Calculated properties

Crystal, Space group, System, Method, Remark, Result, observed
C8H10N4Se2, C2/c, -, r2SCAN+rVV10, -, atomic volume 10.5 Å^3/atom, "volume 11.21 Å³/atom (293 K, diffraction)"
RbGe2SiP3, Pmc21, -, hybrid DFT (HSE06), -, calculated VBM–CBM gap 1.53 eV, -
CuMg2AlSe4, I-4, carriers: holes, "a model fitted to full electron-phonon transport (PBEsol, on bands fitted to HSE06's, with spin-orbit coupling)", -, optimal orientation-averaged p-type S²σ from a model fitted to full e-ph matrix elements 10 μW/(cm K²), -
Y2C3Sb, Cm, -, r2SCAN+rVV10, -, formation enthalpy -0.59 eV/atom, -
BiSnSbO6, P312, "substitutional nickel impurity at the tin site (NiSn), defect formation energy minimized over growth conditions", r2SCAN with HSE06 band edges, further charges may be stable, formation energy with the Fermi level at midgap 0.18 eV, -
Ba8NiCu2, C2/m, -, r2SCAN+rVV10, -, net magnetization 0.04 Bohr magnetons per atom, -
Pd6Ge2Si, P-62m, -, PET-OMat-S (machine-learned potential), -, elastic stiffness coefficient c44 75.44 GPa; ν_H 0.370; aggregate compressional wave velocity V_P 4.633 km s⁻¹; transverse acoustic velocity v_T in polycrystalline form 2.106 km s⁻¹; Debye temperature Θ_D from the average sound velocity 286.5 K, -
La3ScO6, Cmc21, at 600 K, DFT (r2SCAN), -, intragranular κ_lat along the a axis (grain size 100 nm) 1.4 W/(m·K); intragranular κ_lat along the b axis (grain size 100 nm) 1.2 W/(m·K); grain-interior phonon thermal conductivity parallel to c at 100 nm grain size 1.7 W/(m·K), -
Zr3GeO8, I-42m, at 3 GPa, DFT (r2SCAN), -, electron effective mass 1.28 m0, -
Ag2ZnSnTe4, I-4, -, HSEsol, -, calculated smallest valence-to-conduction band gap at the same k-point 0.881 eV; hole effective mass (harmonic mean over directions) 0.177 m0, -
TlRu(HF2)F4, P1, -, hybrid DFT (HSE06), -, calculated VBM–CBM gap 2.66 eV, -
Nb6AlTe, Pm-3, -, DFT (r2SCAN), -, Drude plasma frequency 2.9 eV; square root of the mean-square Fermi velocity 0.20 ×10⁶ m/s; Allen–Dynes logarithmically averaged phonon energy 19 meV; Allen–Dynes root-mean-square phonon frequency ω_2 20 meV; electron-phonon coupling constant λ times mean square phonon energy 630 meV²; phonon energy at which the cumulative electron-phonon coupling λ(ω) reaches half its total 19 meV, -